Computed values

BaAu (Pnma), +1.5% strain applied along the [010] axis by r²SCAN → volume 33.4 Å³ per atom; vs measured: unstrained BaAu (Pnma): volume = 32.83 Å³/atom (diffraction)